Calculated properties

With DFT-PBEsol, we obtain for CuK2RbCsAs2 in No. 160 (remark: without LO-TO splitting) a highest Γ-point phonon frequency of 323 1/cm.
Calculations on Ba2PrRuO6 in Fm-3m with DFT (r2SCAN) (remark: has imaginary modes; without LO-TO splitting) yield a highest Γ-point phonon frequency of 775 1/cm.
With r2SCAN+U, we obtain for NaCoRuCl6 in C2 (remark: without LO-TO splitting) a highest Γ-point phonon frequency of 312 1/cm.
With PET-MAD-S 1.6 (machine-learned potential), we obtain for PbInTi4N2 in No. 187 (remark: without LO-TO splitting) a highest Γ-point phonon frequency of 525 1/cm.
With DFT (r2SCAN), we obtain for CdSnPAs in I212121 (+1% biaxial strain in the (100) plane) (remark: without LO-TO splitting) a highest Γ-point phonon frequency of 319 1/cm.
With vdW-DF3-opt2, we obtain for cubic TiSrO3 (remark: without LO-TO splitting) a highest Γ-point phonon frequency of 533 1/cm. Experiment gives it a highest zone-centre phonon of 546 cm⁻¹ (cubic perovskite, earlier experimental reports).
Calculations on HgPb2Mg3S6 in No. 156 (cell parameters taken from Mg3Cd2HgS6) with hybrid DFT (HSE06) (remark: without LO-TO splitting) yield a highest Γ-point phonon frequency of 413 1/cm.
With DFT (r2SCAN), we obtain for CuPS3 in No. 136 (under an applied pressure of 8 GPa) (remark: without LO-TO splitting) a highest Γ-point phonon frequency of 598 1/cm.
Calculations on Na2AgCl3 in Immm (+2% biaxial strain in the (001) plane) with PBEsol+D3(BJ) (remark: without LO-TO splitting) yield a highest Γ-point phonon frequency of 210 1/cm.
With DFT (LDA), we obtain for wurtzite CdSe (remark: without LO-TO splitting) a highest Γ-point phonon frequency of 192 1/cm.
Calculations on AlPSe in No. 12 with r2SCAN+rVV10 (remark: without LO-TO splitting) yield a highest Γ-point phonon frequency of 505 1/cm.
Calculations on GaSnNaF6 in No. 143 (cell parameters taken from InSnGaF6) with r2SCAN+rVV10 (remark: without LO-TO splitting) yield a highest Γ-point phonon frequency of 533 1/cm.
Calculations on Mg2Na3P5O16 in No. 13 with DFT (r2SCAN) (remark: without LO-TO splitting) yield a highest Γ-point phonon frequency of 1299 1/cm.
With DFT (r2SCAN), we obtain for Zr4Si2CN in No. 164 (remark: without LO-TO splitting) a highest Γ-point phonon frequency of 554 1/cm.
With DFT (LDA), we obtain for Fe2GaV in Fm-3m (-2.25% biaxial strain in the (001) plane) (remark: without LO-TO splitting) a highest Γ-point phonon frequency of 333 1/cm.
With DFT (r2SCAN), we obtain for TbS2 in No. 14 (remark: without LO-TO splitting) a highest Γ-point phonon frequency of 398 1/cm.